Calculated properties

Calculations on cubic BAs (F-43m) (at 5 GPa) with r²SCAN yield an average volume per atom of 13.3 Å3/atom. When BAs (F-43m) at ambient pressure is measured, the volume is 13.63 Å³/atom (diffraction).
With HSE06, we obtain for CdTiS3 (I-42d) a calculated band gap Eg of 2.57 eV.
With PBEsol, we obtain for hexagonal HfB2 (at 2.5 GPa) a cell parameter a of 3.119 Å, a c of 3.442 Å, a volumetric mass density of 11.46 g cm⁻³, a mean nearest-neighbour distance of 2.031 Å, a shortest B–X distance (X in the first shell) of 1.801 Å and a maximum distance from B to its first-shell neighbors of 1.801 Å. As measured, HfB2 (P6/mmm) at ambient pressure has a = 3.142, c = 3.476 Å and a density of 11.2 g/cm³ (ceramic, bulk density).
Calculations on Fe2OF4 (I4/mmm) with r²SCAN+U fit to orders, mean field yield a T_N^MF (total-energy mapping) of 1152 K.
Calculations on NaScO2 (Fd-3m) with PBEsol, at 300 K with vibrations yield an atomic volume at 300 K with phonon contributions (PBEsol) of 11.59 Å3/atom. Experimentally, NaScO2 (R-3m) has a volume of 11.77 Å³/atom (diffraction).
With r²SCAN+rVV10, we obtain for Cs2AuBi (Cmcm) a volumetric mass density of 6.57 g cm⁻³, an energy relative to competing phases of -33 meV atom⁻¹ and a cohesive energy of 2.51 eV/atom.
With r²SCAN, we obtain for Rb2Cu3O4 (R-3m) a ΔHf of -0.98 eV/atom.
With r²SCAN, we obtain for Li4PdPt4O12 (C2/c) a volumetric mass density of 7.84 g cm⁻³ and a cohesive energy of 4.31 eV/atom.